First-principles data

Measurements on CaFeO3 (Pnma) find an ordered moment of 3.5 μB (for Fe, the larger of two Fe moments, in a spiral model, at 15 K, by neutron diffraction, on a powder). At the DFT-r2SCAN level, rhombohedral calcium ferrate(IV) (R-3c, #167) shows a largest site-resolved magnetic moment of 3.12 Bohr magnetons, a μ_0M_s of 0.85 T, a magnitude of the spin polarisation of the Fermi-level density of states of 5 % and an energetic preference for ferromagnetism over the lowest-lying alternative ordering of 7.7 meV per magnetic atom. At the DFT-r2SCAN level, OsF4 (Fdd2) shows a largest site-resolved magnetic moment of 0.92 Bohr magnetons, a μ_0M_s of 0.35 T and an energetic preference for ferromagnetism over the lowest-lying alternative ordering of 1 meV per magnetic atom. At the DFT-r2SCAN level, YCo2As2 (I4/mmm) shows a largest site-resolved magnetic moment of 0.92 Bohr magnetons, a μ_0M_s of 0.25 T, a magnitude of the spin polarisation of the Fermi-level density of states of 1 % and an energetic preference for ferromagnetism over the lowest-lying alternative ordering of 4.5 meV per magnetic atom. According to DFT-r2SCAN, hexagonal OsLaRa2O6 (P63mc, #186) has a largest site-resolved magnetic moment of 1.34 Bohr magnetons, a μ_0M_s of 0.00 T and an energetic preference for ferromagnetism over the lowest-lying alternative ordering of -18 meV per magnetic atom. At the r2SCAN+rVV10 level, BaRhH2 (Cmcm) shows a largest site-resolved magnetic moment of 0.12 Bohr magnetons, a μ_0M_s of 0.04 T, a magnitude of the spin polarisation of the Fermi-level density of states of 25 % and an energetic preference for ferromagnetism over the lowest-lying alternative ordering of 5 meV per magnetic atom. Experiment gives CoRh2O4 (Fd-3m) an ordered moment of 3.11 μB (cubic spinel, for Co, 4 K, neutron powder diffraction). According to DFT-PBE, spinel cobalt rhodite has a largest site-resolved magnetic moment of 2.21 Bohr magnetons, a μ_0M_s of 0.00 T and an energetic preference for ferromagnetism over the lowest-lying alternative ordering of -16 meV per magnetic atom. At the DFT-r2SCAN level, LiMnO3 (Cc) shows a largest site-resolved magnetic moment of 2.24 Bohr magnetons and a μ_0M_s of 0.00 T. Experiment gives Co2MnSn0.5Sb0.5 (alloy, Fm-3m) a saturation moment per atom of 1.315 μB (5 K, SQUID). At the DFT-r2SCAN level, tetragonal SnCo4Mn2Sb (P4/mmm, #123) shows a largest site-resolved magnetic moment of 3.49 Bohr magnetons, a μ_0M_s of 1.22 T, a magnitude of the spin polarisation of the Fermi-level density of states of 81 % and an energetic preference for ferromagnetism over the lowest-lying alternative ordering of 166 meV per magnetic atom. According to DFT-r2SCAN, Cs2CrTe2 (Ibam) has a largest site-resolved magnetic moment of 3.72 Bohr magnetons, a μ_0M_s of 0.21 T, a magnitude of the spin polarisation of the Fermi-level density of states of 100 % and an energetic preference for ferromagnetism over the lowest-lying alternative ordering of 4 meV per magnetic atom. At the r2SCAN+rVV10 level, tetragonal MnLu2O2I4 (P-4m2, #115) shows a largest site-resolved magnetic moment of 4.32 Bohr magnetons, a μ_0M_s of 0.00 T and an energetic preference for ferromagnetism over the lowest-lying alternative ordering of -97 meV per magnetic atom. At the DFT-r2SCAN level, triclinic MoCu3O6 (P-1, #2) shows a largest site-resolved magnetic moment of 0.60 Bohr magnetons and a μ_0M_s of 0.00 T. According to DFT-r2SCAN, cubic Tc4AcCu3O12 (Im-3, #204) has a largest site-resolved magnetic moment of 1.48 Bohr magnetons, a μ_0M_s of 0.00 T, a magnitude of the spin polarisation of the Fermi-level density of states of 0.0 % and an energetic preference for ferromagnetism over the lowest-lying alternative ordering of -41.3 meV per magnetic atom.